First-principles data

With DFT-PBEsol, we obtain for ZnTe [F-43m] an atomic volume of 28.0 A^3/atom. In the lab, it shows a volume of 28.08 Å³/atom (diffraction).

Calculations on Hg10Te9 [R3m] with DFT-r2SCAN yield an atomic volume of 35.5 A^3/atom.

With HSE06@PBE, we obtain for STe2Zn3 [F222] a calculated energy band gap of 1.77 eV.

Calculations on CNNbV [P3m1] with PET-MAD-S 1.6 (machine-learned potential) (remark: without LO-TO splitting) yield a highest phonon wavenumber at q = 0 (without LO–TO splitting) of 711 1/cm.

Calculations on AlB2-type TiB2 [P6/mmm] with DFT-r2SCAN yield a density of 4.52 g cm⁻³, an atomization energy per atom of 6.80 eV atom⁻¹ and an electronic DOS g(EF) of 0.12 per eV per atom. When TiB2 (P6/mmm) is measured, the density is 4.52 g/cm³ (hexagonal) and the cohesive energy is 6.53 eV per atom (hexagonal, atomization energy from thermochemical data at 298 K).

Calculations on AuLi2Sn2 [I4_1/amd] with DFT-r2SCAN yield an atomic volume of 20.7 A^3/atom.

With DFT-r2SCAN, we obtain for CoGeHO4 [P2_1] (no spin) a density of 5.90 g cm⁻³ and an atomization energy per atom of 4.63 eV atom⁻¹.

Calculations on NaCl-type strontium monoselenide with GW (G₀W₀@LDA) yield a calculated min. direct gap of 3.957 eV. Experimentally, SrSe (Fm-3m) has a smallest direct gap of 4.47 eV (NaCl structure, 2 K, at X).

With HSE06, on r2SCAN+rVV10's cells, we obtain for Br6NaScTl2 [Fm-3m] a dE_g/dP (HSE06) of -5.0 meV per GPa.

Calculations on BeS4Zn3 [P-43m] with DFT-PBEsol yield a refractive index difference ne − no of 0.000.

Calculations on AlCrLi2O4 [R-3m] with DFT-HSE06 yield a calculated lowest direct bandgap of 5.18 eV and a density of 3.91 g cm⁻³.

With DFT-PBEsol, we obtain for ordered In0.5Al1.5O3 [R3] (-1% biaxial strain in the (0001) plane) an εs of 11.3.

With DFT-r2SCAN, we obtain for AlBO4Zn [I-4] an electron effective mass m* of 0.46 m₀.

With DFT-PBEsol, we obtain for HfSiW [P3m1] a frequency of the lowest Γ-point optical mode (negative values denote imaginary frequencies) of 110.6 1/cm.

Calculations on copper tantalum sulfide [I-42m] with DFT-PBEsol (remark: doubtful) yield a hole effective mass (harmonic mean over directions) of 1.924 m₀.

With PET-OMat-S (machine-learned potential), we obtain for In8P5As2Sb [R3m] a frequency of the lowest Γ-point optical mode (negative values denote imaginary frequencies) of 19.57 1/cm.

With DFT-r2SCAN, we obtain for zinc hydroxide fluoride [Pnma] a density of 4.51 g cm⁻³, an energy relative to the most stable decomposition products of 25 meV per atom and an atomization energy per atom of 3.67 eV atom⁻¹.

With DFT-r2SCAN, we obtain for Ag3CuI4 [P-43m] an atomic volume of 33.3 A^3/atom.

With DFT-PBEsol, we obtain for GaTi2 [P6_3/mmc] (-1.5% biaxial strain in the (0001) plane) a c-axis resistivity–mean free path product of 6.926 10⁻¹⁶ Ω m², an E_strained − E_unstrained of 6.580 meV per atom and a direction-averaged in-plane stress σip (positive for tension) of -4.935 GPa.

With PBE0, we obtain for CsWO3F [Cm] a calculated lowest direct bandgap of 5.22 eV and a density of 6.27 g cm⁻³.

Calculations on magnesium orthogermanate [Fd-3m] (+1.5% biaxial strain in the (001) plane) with PET-MAD-S 1.6 (machine-learned potential) yield an atomic volume of 10.2 A^3/atom. In the lab, unstrained Mg2GeO4 (Fd-3m) shows a volume of 10.01 Å³/atom (diffraction).

Calculations on NNi3Zn [Pm-3m] with PET-OMAD, quasi-harmonic to first order (on a structure that the potential relaxed and DFT didn't) yield an average linear thermal expansion coefficient at room temperature (machine-learning potential) of 10.7 ppm/°C, an average linear CTE (300–1000 K, MLIP) of 12.0 ppm/°C, an average Grüneisen parameter at room temperature from a machine-learning potential of 1.89, an αa(300 K) from a machine-learned interatomic potential of 10.7 ppm/°C, a linear thermal expansivity parallel to b at room temperature (machine-learned force field) of 10.7 ppm/°C and a coefficient of linear thermal expansion parallel to c at room temperature (machine learning force field) of 10.7 ppm/°C.

Calculations on Ru3Ti2W [P4/mmm] with PET-OMat-S (machine-learned potential) yield a bulk modulus of 236 GPa.

Calculations on CrO3 [Ama2] with DFT-PBE yield a density of 2.23 g cm⁻³, an energy relative to the most stable decomposition products of -67 meV per atom and an atomization energy per atom of 5.03 eV atom⁻¹. Experimentally, CrO3 (orthorhombic, Ama2) has a density of 2.81 g/cm³. Experimentally, CrO3 (rhombic, Ama2) has a cohesive energy of 4.4911 eV per atom (0 K).